Computed values

With hybrid DFT (HSE06), we obtain for MgCN2 (#166) (+0.5% biaxial strain in the (11-20) plane) a lattice parameter c of 14.17 angstrom, a mass per unit volume of 2.438 g/cm^3, an average nearest-neighbor distance of 1.468 angstrom, a shortest Mg–neighbor distance in the first coordination shell of 2.203 angstrom, a maximum first-shell bond length around magnesium of 2.214 angstrom and a strain component in the direction normal to (11-20) of -0.339 %. When unstrained MgCN2 (R-3m) is measured, a = 3.273, c = 14.128 Å (powder X-ray diffraction).
Calculations on Te0.577Sb0.2Se0.153Ga0.07 glass with a learned potential yield a ρ_mass of 5.723 g/cm^3, an atomic number density ρ_0 of 29.987 atoms/nm³ and a mean coordination number ⟨r⟩ of 2.889.
With DFT (r2SCAN), we obtain for Ba3Ir2NbO9 (P63/mmc) a Nb–O nearest-neighbor distance of 1.99 angstrom, an Ir–O nearest-neighbor distance of 2.04 angstrom and a Ba–O nearest-neighbor distance of 2.83 angstrom.
With HSE06@PBE, we obtain for scheelite-type NaO4I (I41/a) (+1% biaxial strain in the (001) plane, other dimensions held) a computed minimum direct energy gap of 3.992 eV.